1. LiCrO<sub>2</sub> in P2/c: PBEsol ω<sub>max</sub>(Γ) of the simulation cell 630.5 cm⁻¹, largest atomic spin magnetic moment 2.313 μ_B [experimental value: LiCrO2 (R-3m): ordered moment 2.68 μB (for Cr, give or take 0.13)]
2. CaO<sub>2</sub> in C2/c: PBEsol ω<sub>max</sub>(Γ) of the simulation cell 887.4 cm⁻¹
3. Ta<sub>3</sub>Nb<sub>3</sub>As<sub>3</sub>SbP<sub>2</sub> in C2: r2SCAN ω<sub>max</sub>(Γ) of the simulation cell 357.4 cm⁻¹, mixing energy relative to TaNbAsP and TaNbAsSb in the Imm2 structure 44.23 meV/atom
4. BaSrPI in R3m: PBEsol ω<sub>max</sub>(Γ) of the simulation cell 224.1 cm⁻¹
5. Pd<sub>3</sub>PtAl<sub>8</sub> in Pm-3m: PBEsol ω<sub>max</sub>(Γ) of the simulation cell 322.6 cm⁻¹, mixing energy relative to PdAl<sub>2</sub> and PtAl<sub>2</sub> in the Fm-3m structure 1.437 meV/atom
6. V<sub>2</sub>O<sub>5</sub> in P-1, at a pressure of 12 GPa: HSE06 (remark: doubtful: the cell isn't fully relaxed) ω<sub>max</sub>(Γ) of the simulation cell 1064 cm⁻¹
7. KRbMg<sub>2</sub>Ag<sub>2</sub>Te<sub>4</sub> in C222: r2SCAN ω<sub>max</sub>(Γ) of the simulation cell 252.2 cm⁻¹, mixing energy relative to RbMgAgTe<sub>2</sub> and KMgAgTe<sub>2</sub> in the I-4m2 structure 0.801 meV/atom
8. CaFeOS in P2<sub>1</sub>, (100) in-plane biaxial strain of +1.2%: PBEsol ω<sub>max</sub>(Γ) of the simulation cell 568.5 cm⁻¹, largest atomic spin magnetic moment 2.790 μ_B, elastic strain energy 2.007 meV/atom, mean biaxial stress (tension positive) 1.607 GPa
9. Ca4Sn2SeS7 in Pm: HSE06 ω<sub>max</sub>(Γ) of the simulation cell 336.6 cm⁻¹, mixing energy relative to Ca<sub>2</sub>SnS<sub>4</sub> and Ca<sub>2</sub>SnSe<sub>4</sub> in the Pbam structure -4.197 meV/atom
10. Sc2S3 in P21/m: PBEsol ω<sub>max</sub>(Γ) of the simulation cell 379.2 cm⁻¹
11. Sc<sub>2</sub>Ag<sub>2</sub>AlGa in Amm2: MACE-MPA-0 (machine-learned potential) ω<sub>max</sub>(Γ) of the simulation cell 296.4 cm⁻¹
12. Mg<sub>2</sub>MnRuAl<sub>2</sub> in Cmmm: MACE-MPA-0 (machine-learned potential) ω<sub>max</sub>(Γ) of the simulation cell 340.8 cm⁻¹, mixing energy relative to MgRuAl and MgMnAl in the Pmmm structure -40.18 meV/atom
13. AuCNS in Pnnm: PBEsol ω<sub>max</sub>(Γ) of the simulation cell 2150 cm⁻¹
14. V<sub>2</sub>MnIr<sub>2</sub>Ru in I4mm: PET-OMat-S (machine-learned potential) ω<sub>max</sub>(Γ) of the simulation cell 248.9 cm⁻¹
15. In<sub>4</sub>P<sub>2</sub>NSb in Pmm2: HSE06 ω<sub>max</sub>(Γ) of the simulation cell 497.5 cm⁻¹, mixing energy relative to In<sub>4</sub>N<sub>3</sub>Sb and In<sub>4</sub>P<sub>3</sub>Sb in the Pmm2 structure 34.74 meV/atom
16. MgS in C2/m: rVV10 ω<sub>max</sub>(Γ) of the simulation cell 362.3 cm⁻¹
17. half-Heusler LiZnAs in F-43m: PBEsol ω<sub>max</sub>(Γ) of the simulation cell 372.8 cm⁻¹
18. Fe<sub>5</sub>Co in P-62m: MACE-MPA-0 (machine-learned potential) ω<sub>max</sub>(Γ) of the simulation cell 157.7 cm⁻¹, mixing energy relative to Co and Fe in the P63/mmc structure 28.28 meV/atom
19. KRbI<sub>2</sub>BrCl in P1: HISS ω<sub>max</sub>(Γ) of the simulation cell 206.2 cm⁻¹, mixing energy relative to Rb<sub>2</sub>I<sub>2</sub>BrCl and K<sub>2</sub>I<sub>2</sub>BrCl in the Cm structure 2.934 meV/atom